Computed values

r2SCAN and r2SCAN+rVV10 predicts that BaGeS3 (P21/c) has an optical permittivity ε_opt of 4.97, an ionic dielectric constant of 8.54, an optical refractive index of 2.23, a birefringence δ of 0.188, a sub-bandgap reflectance of 0.145 and an electronic polarisability of 18.0 Å³ per formula unit. r2SCAN+rVV10 gives ScGeIF5 (Cm) an enthalpy of formation of -2.90 eV/atom. revTPSS gives CoAu3C6N6 (P-31m) a hole eff. mass (directional harmonic avg.) of 0.936 m_0. WC gives Zr6C3N2 (C2/m) a density of states N(E) averaged over approximately E_F ± 0.4 eV of 0.310 states/eV per atom. r2SCAN gives Mg2AgAl3 (R-3m) an average Bader charge of Mg of 1.56 e, an average Bader charge of Ag of -2.01 e and an average Bader charge of Al of -0.37 e. r2SCAN predicts that Y3Rh4Ge4 (Immm) has an average Bader charge of Y of 1.70 e, an average Bader charge of Rh of -0.78 e and an average Bader charge of Ge of -0.50 e. HSE06 predicts that CsCl-type ScCu has an enthalpy of formation of -0.25 eV/atom. r2SCAN gives Rb2LiYbF6 (Fm-3m) a saturation magnetization of 0.077 T. PBEsol gives CaF2-type cobalt disilicide (uniaxial strain ∥ [111]: -1%) a resistivity–mean free path product in the basal plane of 9.377 10⁻¹⁶ Ω m², a ρλ along the c-axis of 9.187 10⁻¹⁶ Ω m², a strain energy per atom of 1.087 meV per atom and an applied uniaxial stress (σ > 0 for tension) of -2.760 GPa. r2SCAN+U gives a neutral O vacancy in NiAl2O4 (Imma) (site 8i at 0.22 0.25 0.01, O-rich) a formation energy E_f of 6.46 eV. r2SCAN+rVV10 gives ScInS2 (scandium indium sulfide) (P63/mmc) an enthalpy of formation of -1.57 eV/atom. r2SCAN gives Ca2Au3Zn4Ge (P-4m2) a reflectance at a wavelength of 450 nm of 68 %, a reflectance at a wavelength of 550 nm of 73 %, a reflectance at a wavelength of 633 nm of 71 % and a reflectance at a wavelength of 650 nm of 71 %. r2SCAN+rVV10 predicts that Ca5In2As6 (Pbam) has an energy above hull (E_hull) of 0.0 meV per atom, a cohesion energy of 3.79 eV/atom and a theoretical density of 4.49 g/cm3. AM05 predicts that IrPb intermetallic (P63/mmc) has a mean atomic volume of 20.7 Å^3/atom. As measured, IrPb (P63/mmc) has a volume of 19.21 Å³/atom (diffraction). r2SCAN gives magnesium thiogallate (MgGa2S4) (I-4) a magnesium electric field gradient (V_zz) of 0.72 ×10²¹ V/m², an asymmetry parameter of the electric field gradient at Mg of 0.00, an unsigned quadrupole coupling constant (QCC) of Mg of 3.48 MHz, a highest zero-field quadrupole resonance frequency of the Mg nuclei of 1.04 MHz, a sulfur electric field gradient (V_zz) of -10.0 ×10²¹ V/m² and an asymmetry parameter of the electric field gradient at S of 0.81. r2SCAN+rVV10 predicts that LiAuThTe3 (lithium gold thorium telluride) (Cmcm) has an in-plane electron effective mass of 0.75 m_0, an n-type DOS effective mass of 1.2 m_0, a conduction band effective density of states N_c at room temperature of 3.2e+19 per cm³, a CB1–CB2 separation of 0.00 eV, an effective hole mass of 0.53 m_0 and an in-plane hole effective mass of 0.35 m_0.